First-principles data

## Hg1 S4 Zn3 (Pmn21)
DFT (r2SCAN) results
B/G ratio: 2.52
speed of sound (longitudinal): 4.63 km s⁻¹
shear wave velocity: 2.36 km s⁻¹
Debye velocity: 2.64 km s⁻¹
θ_Debye: 285 K
glass limit of κ_lat: 0.68 W/(m K)

## amorphous titanium-lanthanum-niobium (55 at.% Ti, 27 at.% La and 18 at.% Nb)
DFT (r2SCAN) results
remark: a learned potential made the glass; the alloy has partly unmixed
harmonic phonon specific heat at 100 K: 0.220 J/(g K)
harmonic phonon specific heat at 150 K: 0.261 J/(g K)
harmonic phonon specific heat at 200 K: 0.280 J/(g K)
harmonic phonon specific heat at 250 K: 0.290 J/(g K)
harmonic phonon specific heat at room temperature: 0.296 J/(g K)
harmonic phonon specific heat at 400 K: 0.302 J/(g K)

## ZnAl2GeN4 (I-42m), Si on Al's site
DD-RSH-CAM results
trap level E_t − E_v (1+/0): 4.83 eV
donor ionization energy (1+/0): 0.05 eV

## F6 In1 Mn1 (P-1)
r2SCAN + spin-orbit coupling results
orbital moment per Mn atom for M ∥ [1 −0.72 −0.47]: -0.030 μB

## Bi(0001) coating on corundum-structured Al2O3(01−12)
r2SCAN+rVV10 with HSE06 band edges results
E_c − E_F at the interface: 4.40 eV

## La1 Ni1 Si2 (Cmcm)
DFT (r2SCAN) results
EPC constant λ: 0.41
percentage of the electron-phonon coupling constant λ from the three lowest branches: 17 %
T_c: 0.46 K
T_c (anisotropic): 0.52 K
McMillan T_c: 0.54 K
Tc (Allen-Dynes): 0.55 K

## 2H-WS2 (P63/mmc)
r2SCAN+rVV10 results
B/G ratio: 1.40
speed of sound (longitudinal): 3.95 km s⁻¹
shear wave velocity: 2.39 km s⁻¹
Debye velocity: 2.64 km s⁻¹
θ_Debye: 299 K
glass limit of κ_lat: 0.70 W/(m K)
experiment: WS2 (2M (monoclinic, 1T' layers), C2/m): Debye temperature 213.4 K (powder, calorimetric, heat capacity)

## Bi4 S5 Te1 (C2/m)
r2SCAN+rVV10 results
C44: 33.9 GPa
C55: 11.5 GPa
C66: 12.7 GPa
C15: -7.2 GPa
C25: -10.6 GPa
C35: -14.4 GPa

## N1 W2 (P63/mmc), +1.6% equibiaxial strain in (0001)
PET-OMAD-S (machine-learned potential) results
V/N: 12.2 Å³ per atom

## TaZnGaAl (I-4m2)
DFT (r2SCAN) results
N(E_F): 0.30 per eV per atom

## AcCoTcO6 (P312)
r2SCAN+U results
magnitude of the Tc spin magnetic moment with spin-orbit coupling: 0.55 μB

## As3 B4 P1 (P-43m)
DD-PBE0 results
calculated E_gap: 1.71 eV

## hexagonal Co(0001)/cubic CdS(110) junction
r2SCAN+rVV10 results
minimum interfacial distance: 2.29 Å
interface dipole: 0.85 eV

## Ba1 Cu1 Ni1 (P-6m2)
PET-OMat-S (machine-learned potential) results
heat of formation: 0.07 eV/atom

## SrRuO3 (C2/m)
DFT (r2SCAN) results
EFG tensor eigenvalue V_zz for Sr: 6.43 ×10²¹ V/m²
electric field gradient asymmetry η at the strontium nucleus: 0.69
Sr NQCC (absolute value): 47.4 MHz
highest NQR transition frequency for Sr: 7.59 MHz
EFG tensor eigenvalue V_zz for Ru: 8.57 ×10²¹ V/m²
electric field gradient asymmetry η at the ruthenium nucleus: 0.37

## junction between Mg0.9375Hg0.0625Se and CdSe0.0625S0.9375, pseudomorphic on InP(001)
HSE06 + spin-orbit coupling results
band offset CBM(CdS0.9375Se0.0625) − CBM(Hg0.0625Mg0.9375Se): -0.983 eV
band offset VBM(Hg0.0625Mg0.9375Se) − VBM(CdS0.9375Se0.0625): -0.114 eV
calculated E_g(Mg0.9375Hg0.0625Se): 3.130 eV
calculated E_g(CdSe0.0625S0.9375): 2.033 eV